ordered Mg₀.₅Zn₀.₅O (space group P6̄m2) / rigid-ion Morse (force field) / lowest q = 0 optical phonon frequency ν_opt (minus sign if imaginary) 221.3 cm^-1
antifluorite Li2S (space group Fm-3m), +3% shear strain between [110] and [001] / revPBE / lowest q = 0 optical phonon frequency ν_opt (minus sign if imaginary) 288.8 cm^-1
BAs, two-dimensional crystal / r2SCAN / lowest q = 0 optical phonon frequency ν_opt (minus sign if imaginary) 198.0 cm^-1
rock salt ScN (space group Fm3̄m), biaxial ε∥ = +0.75%, (001) plane / r2SCAN / lowest q = 0 optical phonon frequency ν_opt (minus sign if imaginary) 276.1 cm^-1
fluorite-type SrCl2 (space group Fm-3m) / PBEsol / lowest q = 0 optical phonon frequency ν_opt (minus sign if imaginary) 143.3 cm^-1 / Tr(κL)/3 at room temperature 2.918 W/m-K / κl,avg (300 K, no isotope scattering) 2.941 W/m-K [measured: thermal conductivity = 2.3 W/(m K) (300 K)]
MoWC (space group P3m1) / PBEsol / lowest q = 0 optical phonon frequency ν_opt (minus sign if imaginary) 171.8 cm^-1 / phonon resistivity ρph perpendicular to c at room temperature 14.72 μΩ·cm / phonon-limited electrical resistivity ρc at room temperature 8.659 μΩ·cm / electron-phonon coupling strength λ 0.490 / mean free path of electrons at room temperature 6.676 nm
ZnO (space group F-43m), +1.2% biaxial strain in the (001) plane / PET-OMat-S+D3(BJ) (machine-learned potential) / lowest q = 0 optical phonon frequency ν_opt (minus sign if imaginary) 363.8 cm^-1 / Tr(κL)/3 at room temperature 53.81 W/m-K / lattice thermal conductivity perpendicular to the c axis at room temperature 53.19 W/m-K / lattice thermal conductivity parallel to c (300 K) 55.05 W/m-K / κl,avg (300 K, no isotope scattering) 59.71 W/m-K [measured: unstrained ZnO (P63mc): thermal conductivity = 54 W/(m K) (single crystal, along c, 300 K); unstrained ZnO (hexagonal, P63mc): thermal conductivity = 54 W/(m K) (300 K, mean over crystal axes); unstrained ZnO (wurtzite, P63mc): thermal conductivity = 60 W/(m K) (in the basal plane)]
Al₂Ru (space group I4/mmm), biaxial ε∥ = +1%, (001) plane / PBE / lowest q = 0 optical phonon frequency ν_opt (minus sign if imaginary) 241.8 cm^-1
ordered HgS₀.₅Se₀.₅ (space group P3m1) / PET-OMAD-S (machine-learned potential) / lowest q = 0 optical phonon frequency ν_opt (minus sign if imaginary) 20.39 cm^-1